r²SCAN gives TaV2P in Cmcm an elastic constant (C44) of 122 GPa, an elastic constant (C55) of 133 GPa and an elastic constant (C66) of 134 GPa. r²SCAN predicts that Pd3B in Imm2, no. 44 has a field gradient Vzz (B) of -0.33 ×10²¹ V/m², a field gradient's asymmetry (B) of 0.12, a quadrupole coupling size (B) of 0.324 MHz and a highest NQR line (B) of 0.163 MHz. TASK gives KTaWO6 in Ima2 a calculated band gap of 4.14 eV. r²SCAN gives RbSbB2O6 in Cc, no. 9 a mean Bader basin volume (Rb) of 23.6 Å³, a mean Bader basin volume (Sb) of 8.7 Å³, a mean Bader basin volume (B) of 1.7 Å³ and a mean Bader basin volume (O) of 15.4 Å³. r2SCAN+SOC gives electrons in CsCuO in Cmcm (remark: The undoped crystal's own electrons and holes change the coefficient by 10 μV/K or more up to 10¹⁸ per cm³ at 900 K, and the second set's often at heavier doping and lower temperature too. Those values hang on the gap, and on giving electrons and holes the same relaxation time. r2SCAN usually makes a gap too narrow. HSE06 gives these bands a gap of 2.20 eV) a highest power factor over relaxation time (300 K) of 11 ×10¹⁰ W/(m K² s), a highest power factor over relaxation time (600 K) of 27 ×10¹⁰ W/(m K² s) and a highest power factor over relaxation time (900 K) of 44 ×10¹⁰ W/(m K² s). r2SCAN+U gives rutile MoO2 in P42/mnm a bulk over shear modulus of 2.46, a longitudinal sound speed of 7.85 km/s, a transverse sound speed of 4.03 km/s, a mean sound speed of 4.51 km/s, a Debye temperature of 594 K and a minimum lattice thermal conductivity of 1.7 W/(m K). r²SCAN predicts that KNaLa2V2O8 in P2_1/m, no. 11 has a volume of 13.3 Å³/atom. r2SCAN+rVV10 predicts that C14H24AuKN2O6S2 in P-1, no. 2 has a field gradient Vzz (K) of 2.15 ×10²¹ V/m², a field gradient's asymmetry (K) of 0.74, a quadrupole coupling size (K) of 3.14 MHz, a highest NQR line (K) of 1.71 MHz, a field gradient Vzz (N) of -6.46 ×10²¹ V/m² and a field gradient's asymmetry (N) of 0.31. r²SCAN gives CaIrPN in P4/nmm, no. 129 an interband ε2 (0.5 eV) of 0.03, an interband ε2 (0.75 eV) of 0.05, an interband ε2 (1 eV) of 0.06, an interband ε2 (1.25 eV) of 0.93, an interband ε2 (1.5 eV) of 3.9 and an interband ε2 (2 eV) of 4.3. r²SCAN predicts that Ba4Bi3O10 in I4/mmm, no. 139 has a formation energy of -2.08 eV/atom. r2SCAN+U gives Li4FeRh5O11 in P6_3/mmc, no. 194 a formation energy of -1.43 eV/atom. r2SCAN+SOC predicts that paracostibite CoSbS (remark: The undoped crystal's own electrons and holes change the coefficient by 10 μV/K or more up to 10¹⁹ per cm³ at 600 K and up to 10²⁰ at 900 K, and the second set's often at heavier doping and lower temperature too. Those values, of which some even have their sign reversed, hang on the gap, and on giving electrons and holes the same relaxation time. r2SCAN usually makes a gap too narrow. HSE06 gives these bands a gap of 1.32 eV) has a undoped Seebeck coefficient with scattering by density of states (300 K) of -282 μV/K, a undoped Seebeck coefficient with scattering by density of states (600 K) of -218 μV/K and a undoped Seebeck coefficient with scattering by density of states (900 K) of -141 μV/K. r²SCAN gives PbNd4Te3 in I4/mmm, no. 139 a shear modulus of 32 GPa and a Young's modulus of 81 GPa. LDA gives VPt2 in I4/mmm a formation energy of -0.42 eV/atom. As measured, VPt2 (Immm) has a formation enthalpy of -111.6 kJ/mol (direct synthesis calorimetry at 1473 K). diffusion Monte Carlo on cohesion (with LDA's fixed nodes, against r2SCAN) gives matlockite-type SrClF in P4/nmm a correction by diffusion Monte Carlo to the cohesive energy of 0.02 eV per atom. r²SCAN gives Ta6Mo5Fe in Immm, no. 71 a shear modulus of 91.2 GPa, a Young's modulus of 241 GPa, a Poisson ratio of 0.32, a density of 13.8 g/cm³, a hydrostatic bulk modulus of 227 GPa and a universal anisotropy index of 0.34. LAK predicts that Pb4V2O4(Se2O5)(SeO3)4 in Fdd2, no. 43 has a formation energy of -1.44 eV/atom. r²SCAN gives Sc2IrPdIn4 in Amm2, no. 38 an interband ε2 (0.5 eV) of 53, an interband ε2 (0.75 eV) of 42, an interband ε2 (1 eV) of 31, an interband ε2 (1.25 eV) of 28, an interband ε2 (1.5 eV) of 23 and an interband ε2 (2 eV) of 18. r²SCAN predicts that VNiPt2 in I4/mmm, no. 139 has a states at the Fermi level of 0.79 per eV per atom. r²SCAN gives Fe7Co in Pmmm, no. 47 (remark: metallic, and in good metals electrons carry most of the heat) a bulk over shear modulus of 2.39, a longitudinal sound speed of 5.93 km/s, a transverse sound speed of 3.07 km/s, a Debye temperature of 452 K and a minimum lattice thermal conductivity of 1.3 W/(m K). r2SCAN+U gives K2MnV2O7 in P-421m a formation energy of -2.39 eV/atom. r²SCAN predicts that YPdZn4 in Cmcm, no. 63 has a field gradient Vzz (Y) of -5.86 ×10²¹ V/m², a field gradient's asymmetry (Y) of 0.90, a field gradient Vzz (Pd) of -6.32 ×10²¹ V/m², a field gradient's asymmetry (Pd) of 0.19, a quadrupole coupling size (Pd) of 101 MHz and a highest NQR line (Pd) of 30.1 MHz. r²SCAN gives NaGa(CO3)2 in R-3, no. 148 a mean electron effective mass of 0.92 m_e. r²SCAN predicts that ZnS in P4_2/mnm, no. 136 has a shear modulus of 22 GPa and a Young's modulus of 61 GPa. Measurements on ZnS (F-43m) find a shear modulus of 31.5 GPa (295 K, Voigt-Reuss-Hill average of measured elastic constants). Measurements on ZnS (phase not stated) find a Young's modulus of 74 GPa (CVD).